{"compound": "NaCa2PaSe4", "space_group": "P2/m", "method": "r²SCAN+rVV10", "magnetic moment [μ_B/atom]": 0.00}
{"compound": "LuCo2Ge2", "space_group": "I4/mmm", "method": "r2SCAN", "Ge 4s electron count per atom (filled states)": 1.3, "band center ε_4s − EF of occupied Ge states [eV]": -9.75, "Ge 4p electron count per atom (filled states)": 3.1, "band center ε_4p − EF of occupied Ge states [eV]": -3.97}
{"compound": "CaSc3", "space_group": "P-6m2", "method": "r2SCAN", "crystal density [g/cm³]": 2.59}
{"compound": "CdPb4S3Se2", "space_group": "I4/mmm", "method": "r2SCAN", "electron effective mass m* [m₀]": 0.28}
{"compound": "Mg4SnSe6", "space_group": "Cc", "system": "F-for-Se substitution, 4a (0.12, 0.27, 0.29), allowed μi giving the lowest defect ΔHf", "method": "r²SCAN+rVV10 with HSE06 band edges", "defect formation energy at mid-gap [eV]": 1.30}
{"compound": "Ca5Sb2Te2", "space_group": "Cmce", "method": "HSE06", "κL along a at 300 K (HSE06, BTE) [W m-1 K-1]": 0.94, "κ_lat along the b axis at 300 K from the phonon Boltzmann equation in HSE06 [W m-1 K-1]": 0.79, "lattice thermal conductivity along the c axis at 300 K (BTE, HSE06) [W m-1 K-1]": 0.93, "MFP below which phonons contribute 50% of κ_lat at 300 K (HSE06, BTE) [nm]": 13.3, "mean phonon thermal conductivity κph at 300 K for isotopically pure material (Boltzmann transport, HSE06) [W m-1 K-1]": 0.89, "4ph share of the total scattering rate of heat-carrying phonons at 300 K (HSE06 phonon BTE) [%]": 11.8}
{"compound": "Zr5Ru4Ni", "space_group": "P4/mmm", "system": "(110) surface, 9.1 Å film", "method": "r2SCAN", "density of states within about 0.2 eV of the Fermi energy [states/eV per atom]": 0.724}
{"compound": "P63mc AlN(11-20)/R-3m KHoS2(10-14)", "method": "r²SCAN+rVV10 with HSE06 band edges", "remark": "4f levels left out", "band offset VBM(AlN) − VBM(KHoS2) [eV]": -0.55, "band offset CBM(AlN) − CBM(KHoS2) [eV]": 1.92}
{"compound": "Ag10Si3S11", "space_group": "P-1", "method": "HSE06", "calculated energy gap [eV]": 2.01}
{"compound": "Fe2(C2O4)(HPO4)2·4H2O", "space_group": "P21/c", "method": "r²SCAN+U", "calculated smallest valence-to-conduction band separation at the same k-point [eV]": 2.91}
{"compound": "α-strontium metasilicate", "system": "(001) biaxial strain, ε = +3.6%", "method": "r²SCAN+D3(BJ)", "mean electronic dielectric constant ε∞": 2.591, "polarization-averaged long-wavelength refractive index": 1.610, "measured": "unstrained SrSiO3 (C2/c): refractive index = 1.637 (at 589 nm, greatest principal value, immersion method)"}
{"compound": "ordered Mg0.5Zn0.5S", "space_group": "P-4m2", "method": "r2SCAN", "mean atomic volume [Å³ per atom]": 21.1}
{"compound": "Cu2BeSiTe4", "space_group": "I-42m", "method": "AMSET without the carriers' screening of phonons (r²SCAN's bands fitted to HSE06's, with spin-orbit coupling)", "AMSET-predicted Seebeck coefficient α at 900 K for 10¹⁹ cm⁻³ electron doping [μV/K]": -337, "polar optical phonon scattering rate of electrons in the pure crystal at 900 K [per ps]": 34.3}
{"compound": "Cu4Zn8In", "space_group": "I4/mmm", "method": "r2SCAN", "interband ε2 at 3 eV": 8.3, "interband ε2 at 5 eV": 4.3}
{"compound": "Rb4TiVF10", "space_group": "C2/m", "method": "PBEsol", "magnetic moment [μ_B/atom]": 0.19}
{"compound": "Cs2MnGaS4", "space_group": "Fddd", "method": "r²SCAN+rVV10 shifted to the HSE06 gap", "calculated excess of the optical onset over the energy gap [eV]": 0.02, "absorption threshold for vertical transitions at α = 10 μm⁻¹ [eV]": 2.46, "direct-transition absorption coefficient α(589 nm) [per μm]": 2.3, "ideal PCE at 0.5 μm absorber thickness (direct transitions only) [%]": 31.0}
{"compound": "CeCoPa2O8", "space_group": "P2/m", "method": "r²SCAN+U", "electron DOS mass mde [m₀]": 19, "CB effective density of states at 300 K [per cm³]": 2.1e+21, "energy difference from the first conduction band to the next with the same spin [eV]": 0.00, "hole effective mass mh* [m₀]": 7.3, "hole DOS effective mass [m₀]": 6.7, "Nv at 300 K [per cm³]": 4.4e+20}
{"compound": "BaCa2Au4", "space_group": "Immm", "method": "r2SCAN", "interband ε2 at 0.5 eV": 40, "interband ε2 at 0.75 eV": 32, "interband ε2 at 1 eV": 21, "interband ε2 at 1.25 eV": 16, "interband ε2 at 1.5 eV": 16, "interband ε2 at 2 eV": 14}
{"compound": "Ti4AlGeN2", "space_group": "P-6m2", "method": "r2SCAN", "compression modulus [GPa]": 175}
{"compound": "Ga4SnSb2Te", "space_group": "I-42m", "method": "r²SCAN+rVV10 and r²SCAN", "largest longitudinal component of the piezoelectric stress tensor in any direction [C/m2]": 0.34, "largest longitudinal piezoelectric modulus d [pC/N]": 4.4, "maximum shear piezoelectric coefficient d [pC/N]": 7.7, "absolute value of the hydrostatic piezoelectric modulus dh [pC/N]": 0.0, "longitudinal g_max [mV m/N]": 28.0, "highest thickness coupling coefficient k_t² [%]": 0.7}
{"compound": "ordered ZnSe0.75S0.25", "space_group": "R3m", "method": "an optimally tuned hybrid (PBE-based, with a spin-orbit correction)", "excess of the minimum direct energy gap over Eg as predicted by the optimally tuned hybrid [eV]": 0.00}
{"compound": "Pd6InAs", "space_group": "P4/mmm", "method": "r2SCAN", "shortest Pd–As bond length [Å]": 2.75, "Pd–Pd nearest-neighbor distance [Å]": 2.75, "shortest Pd–In bond length [Å]": 2.79}
{"compound": "Sc4PSe3", "space_group": "Cmmm", "method": "r2SCAN", "C_abs/V of a small sphere in water (400–700 nm) [μm²/μm³]": 19, "C_abs/V of a small sphere in water (700–1350 nm) [μm²/μm³]": 16}
{"compound": "Cr3NiSb4", "space_group": "P-3m1", "method": "r2SCAN", "real permittivity ε′ at 633 nm": 3.7, "ε2 at 633 nm": 17}